{"compound": "Rb2MgCrF6", "space_group": "I4/mmm", "method": "r2SCAN+U", "calculated density [g/cc]": 4.18, "energy relative to competing phases [meV atom⁻¹]": 17}
{"compound": "AgAl", "space_group": "P-3m1", "method": "DFT-PBEsol", "atomic volume [Å^3/atom]": 16.3, "measured": "AgAl (R-3m): volume 17.18 Å³/atom (diffraction)"}
{"compound": "Fe4Al", "space_group": "R-3m", "method": "phonons alone in PBEsol, with the spins held in order, at 300 K", "phonon-limited electrical resistivity at room temperature [μΩ-cm]": 20.63, "electron mean free path due to electron-phonon scattering at room temperature [nm]": 9.2}
{"compound": "CuZn2GaTe4", "space_group": "I-42m", "method": "DFT (r2SCAN)", "net spin moment [μB/atom]": 0.00}
{"compound": "potassium trithioantimonate(III)", "space_group": "R3m", "method": "DFT (r2SCAN)", "atomic volume [Å^3/atom]": 30.8}
{"compound": "RbXeF5", "space_group": "Cmc2_1", "method": "hybrid DFT (HSE06)", "computed E_gap [eV]": 5.32}
{"compound": "WCoB", "space_group": "P-62m", "system": "no spin", "method": "DFT (r2SCAN)", "calculated density [g/cc]": 13.83, "cohesion energy [eV atom⁻¹]": 6.56, "electronic density of states at the Fermi level N(E_F) [per eV per atom]": 0.65, "measured": "WCoB (Pnma): density 13.69 g/cm³"}
{"compound": "TlLuS2", "space_group": "R-3m", "method": "r2SCAN+rVV10", "calculated density [g/cc]": 7.45}
{"compound": "Dy2NiAs2", "space_group": "R-3m", "method": "PBEsol, quasi-harmonic to first order", "mean linear thermal expansivity at room temperature calculated with the PBEsol functional [×10⁻⁶ K⁻¹]": 9.6, "average linear thermal expansion coefficient from 300 to 1000 K calculated with PBEsol [×10⁻⁶ K⁻¹]": 10.0, "average Grüneisen parameter at room temperature (PBEsol)": 1.47, "(∂P/∂T)_V at room temperature from PBEsol [MPa/K]": 2.94}
{"compound": "Na13Mg4(CO3)8Cl5", "space_group": "F23", "method": "HSE06, on the structure from r2SCAN, of the electrons alone, at long wavelengths", "refractive index from the HSE06 hybrid functional": 1.532, "HSE06 birefringence": 0.000}
{"compound": "Ni2AgGe", "space_group": "Fm-3m", "method": "DFT (r2SCAN)", "DOS within ~0.2 eV of E_F [states/eV per atom]": 0.555, "mean Fermi velocity ⟨v_F⟩ [10⁵ m/s]": 5.963}
{"compound": "Ni2CuSn", "space_group": "Ama2", "system": "(100)-oriented surface, 6.4 Å slab", "method": "DFT-PBEsol", "γ_surf [J m⁻²]": 1.42}
{"compound": "SrCa(TeO3)2", "space_group": "P2_1/m", "method": "DFT (r2SCAN)", "hole effective mass in the heaviest direction [m₀]": 6.85, "splitting between the top two valence bands at the VBM [eV]": 0.21, "minimum energy separation to the next conduction band for states near the CBM [eV]": 0.35, "minimum splitting between the top two valence bands near the VBM [eV]": 0.00, "abs(E_c↑ − E_c↓) [eV]": 0.00, "splitting between the spin-up and spin-down valence band maxima [eV]": 0.00}
{"compound": "BaTeO3", "space_group": "P21/m", "method": "r2SCAN+rVV10", "atomic volume [Å^3/atom]": 18.3, "measured": "volume 18.76 Å³/atom (diffraction)"}
{"compound": "Mg2ReTcO6", "space_group": "R3", "method": "DFT (r2SCAN)", "atomic volume [Å^3/atom]": 10.6}
{"compound": "Ca2InN", "space_group": "Cmcm", "method": "DFT-PBE", "calculated density [g/cc]": 3.87, "energy relative to competing phases [meV atom⁻¹]": -31, "cohesion energy [eV atom⁻¹]": 3.54, "electronic density of states at the Fermi level N(E_F) [per eV per atom]": 0.32, "measured": "Ca2InN (orthorhombic): density 3.915 g/cm³ (single crystal, 160 K, X-ray density from lattice parameters)"}
{"compound": "BeB11C3", "space_group": "Cm", "method": "DFT (r2SCAN)", "calculated density [g/cc]": 2.56, "cohesion energy [eV atom⁻¹]": 6.41}
{"compound": "PbSrTi2O6", "space_group": "Amm2", "method": "DFT-PBEsol", "remark": "without LO-TO splitting", "maximum zone-center phonon frequency (no LO-TO splitting) [1/cm]": 720}
{"compound": "TaNb3CP3", "space_group": "R3m", "method": "MACE-MPA-0 (machine-learned potential)", "lowest ω_opt(Γ) (< 0 if imaginary) [1/cm]": 46.64}
{"compound": "Ni2Zn3", "space_group": "P4/m", "method": "DFT (r2SCAN)", "e-ph-limited resistivity at room temperature, minimised over current direction [μΩ-cm]": 4.61, "electrical resistivity anisotropy ratio (max/min)": 2.41, "phonon-limited resistivity at 77 K from the Ziman formula (r2SCAN) [μΩ-cm]": 1.19, "temperature coefficient of the phonon-limited resistivity at room temperature in r2SCAN [% per K]": 0.36, "r2SCAN Drude scattering time τ at room temperature [fs]": 18.4, "plasma energy ħω_p (r2SCAN) [eV]": 5.94}
{"compound": "ordered Ga0.5In0.5P", "space_group": "P3m1", "method": "PET-OMat-S (machine-learned potential)", "Tr(κ_L)/3 at room temperature [W/(m K)]": 40.20, "in-plane (⊥ c) lattice thermal conductivity at room temperature [W/(m K)]": 41.27, "lattice thermal conductivity in the c direction at room temperature [W/(m K)]": 38.06, "average κ_L at room temperature (isotopically pure) [W/(m K)]": 41.06}
{"compound": "Nb2CGa MAX phase", "space_group": "P6_3/mmc", "method": "DFT-PBEsol", "calculated density [g/cc]": 7.832, "mean nearest-neighbour (NN) spacing [Å]": 2.329, "a-axis length [Å]": 3.119, "c-axis lattice parameter [Å]": 13.46, "Ga-site bond length averaged over the 12 nearest neighbours [Å]": 2.965, "measured": "density 7.73 g/cm³ (theoretical density from lattice parameters), a = 3.131 Å (Cr2AlC type)"}
{"compound": "PbBiScSe4", "space_group": "P2/m", "method": "r2SCAN+rVV10", "formation energy [eV atom⁻¹]": -1.00}
{"compound": "zinc-blende ZnSe", "space_group": "F-43m", "method": "DD-r2SCANH with spin-orbit coupling", "DD-r2SCANH minimum direct gap minus fundamental gap [eV]": 0.00}